Computed values

Formula, Space group, Case, Theory, Remark, Result, measured
CeAsO3, P2_1/c, -, DFT-HSE06, -, computed direct gap E_g^dir 3.67 eV, -
Nd3GaO6, Cmc2_1, -, DFT-HSE06, 4f levels left out, computed direct gap E_g^dir 5.45 eV, -
PbY2I2, P-3m1, -, DFT-HSE06, -, computed direct gap E_g^dir 0.92 eV; computed band gap including spin-orbit coupling 0.00 eV, -
C18H34Ge4S2, P-1, -, DFT-HSE06, -, computed direct gap E_g^dir 3.25 eV; computed band gap including spin-orbit coupling 3.18 eV, -
Fe9F29, P6_3/m, -, r²SCAN+U, -, computed direct gap E_g^dir 3.68 eV, -
CdFe3(CO3)4, P1, -, r²SCAN+U, -, computed direct gap E_g^dir 2.67 eV, -
C14H14Cl4O, P-1, -, r²SCAN+rVV10, -, computed direct gap E_g^dir 3.76 eV, -
Rb2GeO2S, P-1, -, DFT-r2SCAN, -, computed direct gap E_g^dir 3.50 eV, -
scheelite-type SrMoO4, -, -, DFT-HSE06, -, computed direct gap E_g^dir 5.41 eV; computed band gap including spin-orbit coupling 5.41 eV; density ρ 4.65 g cm⁻³; decomposition energy (negative if stable) -267 meV atom⁻¹, density = 4.662 g/cm³ (scheelite)
demicheleite-(Cl) (BiSCl), -, geometry optimized at the r²SCAN+rVV10 level, QSGW, -, computed direct gap E_g^dir 3.30 eV, band gap = 1.89 eV (SbSI type)
C32H22CuN8O4S4, P1, -, DFT-HSE06, -, computed direct gap E_g^dir 1.70 eV, -
Ti2OF5, P3_221, -, DFT-HSE06, -, computed direct gap E_g^dir 1.57 eV, -
ScTaRh2Sb2, Pmn2_1, -, DFT-HSE06, -, computed direct gap E_g^dir 1.36 eV; computed band gap including spin-orbit coupling 1.08 eV; computed minimum direct band gap with spin-orbit coupling 1.34 eV, -
ReF5, C2/c, -, DFT-HSE06, -, computed direct gap E_g^dir 2.65 eV, -
Lu4(Te4O10)(SO4)4, P-1, -, DFT-HSE06, -, computed direct gap E_g^dir 5.18 eV; computed band gap including spin-orbit coupling 5.14 eV; computed minimum direct band gap with spin-orbit coupling 5.14 eV, -
Sr5Nb4O15, P-3c1, -, r²SCANh, -, computed direct gap E_g^dir 4.29 eV; density ρ 5.49 g cm⁻³; decomposition energy (negative if stable) -19 meV atom⁻¹, "band gap = 4.04 eV (powder, diffuse reflectance onset); Sr5Nb4O15 (phase not stated): density = 5.49 g/cm³ (from XRD lattice parameters)"
PbPdO2, Imma, -, DFT-HSE06, -, computed direct gap E_g^dir 1.58 eV; computed band gap including spin-orbit coupling 0.94 eV; computed minimum direct band gap with spin-orbit coupling 1.47 eV, -
Cu4Si5O12, I-4, -, DFT-HSE06, -, computed direct gap E_g^dir 4.01 eV; density ρ 1.95 g cm⁻³; decomposition energy (negative if stable) 51 meV atom⁻¹, -
NpCm2N4, Pbam, -, DFT-HSE06, -, computed direct gap E_g^dir 1.54 eV, -
ZnGa2GeN4, I-42m, -, DFT-HSE06, -, computed direct gap E_g^dir 3.00 eV; density ρ 6.10 g cm⁻³; decomposition energy (negative if stable) 9 meV atom⁻¹, "ZnGa2GeN4 (alloy, P63mc): band gap = 3.02 eV"
Rb2KWO3F3, Fmm2, -, DFT-HSE06, -, computed direct gap E_g^dir 5.05 eV; computed band gap including spin-orbit coupling 4.92 eV; computed minimum direct band gap with spin-orbit coupling 5.01 eV, -
MnPtGeO6, P-31c, -, DFT-HSE06, -, computed direct gap E_g^dir 1.29 eV; computed band gap including spin-orbit coupling 1.24 eV, -
MgSiO2(TeO3), Pbcn, -, r²SCAN+rVV10, -, computed direct gap E_g^dir 4.55 eV, -
HoWO4Cl, C2/m, -, GW (G0W0 from r²SCAN), 4f levels left out, computed direct gap E_g^dir 6.44 eV; Z(VBM) 0.80; quasi-particle pole strength at the conduction band bottom 0.82; computed band gap including spin-orbit coupling 6.06 eV; computed minimum direct band gap with spin-orbit coupling 6.39 eV, -